r2SCAN run on α-sodium disulfide finished: volume = 22.3 Å³/atom; vs lab value: Na2S2 (R-3m): volume = 26.23 Å³/atom (diffraction)
r2SCAN run on monoclinic Ti4Fe2Ga5 (P2/m, No. 10) finished: volume = 15.1 Å³/atom
r2SCAN run on hexagonal Nb2IrAl3 (P63/mmc, No. 194) finished: volume = 15.4 Å³/atom
PBEsol run on orthorhombic Ta2NbWRu2 (Cmmm, No. 65) finished: volume = 15.8 Å³/atom
r²SCAN+rVV10 run on triclinic NH4Te2·NH3 (P1, No. 1) finished: volume = 13.5 Å³/atom
r2SCAN run on ZnBeWMoN4 (Pm) finished: volume = 9.7 Å³/atom
r2SCAN run on rhombohedral BiMg2GaO6 (R3, No. 146) finished: volume = 10.9 Å³/atom
PBEsol run on HfNbN2 (Pmmn) finished: volume = 11.0 Å³/atom